Calculated properties

rhombohedral Cu2SnCl6 (copper tin chloride) [R-3], free-standing 2D crystal, 1 monolayer by r²SCAN+rVV10 => CBM depth below vacuum 4.96 eV
Pb5Zr2Ti3O15 [Pmm2], neutral O vacancy by r²SCAN+U => vacancy-induced change in total magnetic moment 0.00 μ_B
trigonal Al3 As3 Bi1 In1 [P3m1] by PBEsol => elastic stiffness constant C44 23.13 GPa, Poisson's ratio (Voigt–Reuss–Hill average) 0.296, polycrystalline longitudinal sound velocity 4.356 km s⁻¹, transverse wave speed cT in a polycrystalline solid 2.343 km s⁻¹, θD from elastic constants 262.1 K
TbS2 [P21/c], holes by HSE06 => peak relaxation-time-normalized power factor at 300 K 27 ×10¹⁰ W/(m K² s), peak relaxation-time-normalized power factor at 600 K 53 ×10¹⁰ W/(m K² s), peak relaxation-time-normalized power factor at 900 K 74 ×10¹⁰ W/(m K² s)
hexagonal Ta-Ni-Rh compound TaNiRh [P63/mmc] by r2SCAN => resistivity × MFP, worst axis 35.3 ×10⁻¹⁶ Ω m²
triclinic Fe1 Li2 O6 Te1 [P1] by HSE06 => largest unsigned sphere-projected magnetic moment among iron sites 3.40 μ_B, largest unsigned sphere-projected magnetic moment among oxygen sites 0.13 μ_B
tetragonal S3 Se1 Sr4 [P4/mmm] by r²SCAN + spin-orbit coupling => spin-orbit split-off energy 0.23 eV, VB spin splitting 0.00 meV, coefficient α of the SOC-induced valence-band spin splitting 0.00 eV Å, conduction-band spin splitting Δc 0.00 meV, conduction-band spin-splitting coefficient α 0.00 eV Å
tetragonal PbSnS3 (lead tin sulfide) [P4/mbm] by r2SCAN => theoretical energy gap 0.22 eV [experiment: PbSnS3 (orthorhombic, Pnma): band gap 1.05 eV]
cubic RhPdCuGe (rhodium palladium copper germanide) [F-43m] by r2SCAN (remark: elastically unstable) => elastic modulus c11 127 GPa, elastic modulus c12 236 GPa, elastic modulus c44 74.7 GPa
hexagonal Ti3Ga3C5 (titanium gallium carbide) [P63/mmc] by r2SCAN => magnetic moment 0.00 μ_B/atom
monoclinic Fe1 Pb4 S14 Sb6 [P21/c] by rVV10 => magnetic moment 0.00 μ_B/atom
zinc-blende indium antimonide, ε_[001] = +1.2%, uniaxial by r2SCAN => isotropic average of the lattice thermal conductivity tensor at 300 K 16.07 W/mK, 300 K lattice thermal conductivity (LTC) transverse to the c axis 15.99 W/mK, lattice thermal conductivity κL along c at 300 K 16.22 W/mK, average lattice thermal conductivity of the isotopically pure crystal at 300 K 16.18 W/mK [experiment: InSb (F-43m): thermal conductivity 0.16 W/(cm K), or 16 W/(m K) (300 K, lattice part, n-type), thermal conductivity 18 W/(m K) (1e+17 carriers per cm³, 273 K, n-type); unstrained InSb (zincblende, F-43m): thermal conductivity 18 W/(m K) (298 K)]
CaZnOS [P63mc], +1.5% uniaxial strain along [11-20] by r2SCAN => a-axis length 3.752 Å, unit cell dimension c 11.28 Å, calculated density 3.673 g/cm^3, average nearest-neighbor distance 2.106 Å, minimum first-shell distance around O 1.898 Å, longest O–neighbour distance in the first coordination sphere 1.898 Å [experiment: unstrained CaZnOS (hexagonal, P63mc): a = 3.757 Å, density 3.66 g/cm³ (calculated from lattice parameters)]
HfWSnS6 [R-3] by rev-vdW-DF2 => volume 21.7 Å^3/atom
MgO [Fm-3m], B on Mg's site next to Ga on Mg's site by HSE06 (remark: B_Mg–Ga_Mg(-3) has rearranged away from the named sites; the host may rearrange around B_Mg–Ga_Mg(-3); some electrons of B_Mg–Ga_Mg(-3) may be the host's own) => total spin moment for q = -3 1 μ_B
hexagonal Y3SnN2 (yttrium tin nitride) [P63/mmc] by r2SCAN => mean Bader basin volume V_Bader of Y 14.7 Å³, mean Bader basin volume V_Bader of Sn 34.8 Å³, mean Bader basin volume V_Bader of N 16.5 Å³
trigonal K3Hg2CdF9 (potassium mercury cadmium fluoride) [P-3m1] by r2SCAN => basal-plane hole effective mass 0.99 mₑ, hole effective mass along the c axis 1.1 mₑ
monoclinic SnP4 (tin phosphide) [P21/c] by r2SCAN => interband contribution to ε2 at 3 eV 16, interband contribution to ε2 at 5 eV 11
cubic Sr2GaNbO6 (strontium gallium niobium oxide) [Fm-3m] by HSE06 => theoretical Eg^dir 4.862 eV [experiment: Sr2GaNbO6 (I4/m): band gap 3.8 eV (powder, diffuse reflectance)]
orthorhombic Ca-Ga-Sn compound Ca3Ga2Sn2 [Immm] by r2SCAN => theoretical band gap with SOC 0.00 eV
Mn3Fe3PdNi [Cmcm] by MACE-MPA-0 (machine-learned potential) => Hill-averaged shear modulus GH 49.11 GPa, VRH Young's modulus 131.6 GPa, highest Γ-point phonon frequency of the simulation cell 269.3 cm⁻¹, total energy with respect to the C2/m-ordered phase -18.38 meV per atom, Poisson's ratio (Voigt–Reuss–Hill average) 0.340, polycrystalline longitudinal sound velocity 5.000 km s⁻¹
orthorhombic Ti-Cu-Ga compound Ti2CuGa3 [Fmmm] by r2SCAN => dip position in the reflection spectrum 510 nm, dip reflectivity R_dip 42 %
cubic Ba2AgSb (barium silver antimonide) [Fm-3m], lattice fixed to that of Ca2AgSb by r2SCAN (remark: doubtful) => theoretical energy gap 0.19 eV
tetragonal Ca-Mg-In compound Ca2MgIn5 [I4/mmm] by r2SCAN => volume-normalised absorption cross-section of a small spherical particle in water over 400–700 nm 12 μm²/μm³, volume-normalised absorption cross-section of a small spherical particle in water over 700–1350 nm 2.1 μm²/μm³
tetragonal Cd-In-Sn compound CdIn2Sn [P4/mmm] by G₀W₀@r²SCAN => G0W0 quasiparticle lifetime of electrons 2 eV above the Fermi level 11.6 fs, electron IMFP at 2 eV (G0W0) 16.3 nm, electron IMFP at 5 eV (G0W0) 3.0 nm, τh at 2 eV (G₀W₀) 9.2 fs, G0W0 hole inelastic mean free path at 2 eV 11.3 nm
tetragonal Y-Ru-Ga compound Y2RuGa [P4/mmm] by r2SCAN => interband contribution to ε2 at 0.5 eV 16, interband contribution to ε2 at 0.75 eV 18, interband contribution to ε2 at 1 eV 15, interband contribution to ε2 at 1.25 eV 22, interband contribution to ε2 at 1.5 eV 28, interband contribution to ε2 at 2 eV 18
C16H14INS [P-1] by r²SCAN+rVV10 => mean Bader basin volume V_Bader of C 10.4 Å³, mean Bader basin volume V_Bader of H 6.2 Å³, mean Bader basin volume V_Bader of N 11.4 Å³, mean Bader basin volume V_Bader of S 27.0 Å³, mean Bader basin volume V_Bader of I 56.5 Å³
orthorhombic Pd-Zn compound PdZn5 [Cmmm] by r2SCAN => plasma frequency 8.41 eV, RMS Fermi velocity 12.5 ×10⁵ m/s, product of electrical resistivity ρ and carrier mean free path λ 9.01 ×10⁻¹⁶ Ω m², minimum unscreened plasma frequency 8.09 eV, largest principal plasma frequency 8.84 eV, ρ × λ (best axis) 8.50 ×10⁻¹⁶ Ω m²
monoclinic BaNiNpO6 (barium nickel neptunium oxide) [C2], T = 300 K by r²SCAN+U => phonon thermal conductivity along the a axis 3.1 W/mK, κL along b 3.1 W/mK, κL along c 2.5 W/mK
tetragonal Pd3As (palladium arsenide) [I-4], (101) surface plane, As-terminated, with Pd and Pd beneath and, on the other side, Pd-terminated, with Pd and PdAs beneath by r2SCAN => mean E_surf 1.28 J m-2, average of the principal surface stresses (mean of both faces, tension positive) 2.0 N/m
monoclinic C6H9KO8 [P21] by r²SCAN+rVV10 => volume 8.8 Å^3/atom [experiment: volume 9.23 Å³/atom (296 K, diffraction)]
Nb14RhIr [Cmmm] by r2SCAN => interband contribution to ε2 at 0.5 eV 120, interband contribution to ε2 at 0.75 eV 75, interband contribution to ε2 at 1 eV 56, interband contribution to ε2 at 1.25 eV 45, interband contribution to ε2 at 1.5 eV 37, interband contribution to ε2 at 2 eV 27